Computed values

silver lead fluoride (AgPbF6) (#2) / DFT-PBEsol / calculated band gap 0.0 eV
YF3 (Cmcm) / DFT-r2SCAN / volume 12 Å³/atom; vs experiment: YF3 (Pnma): volume 11.95 Å³/atom (diffraction)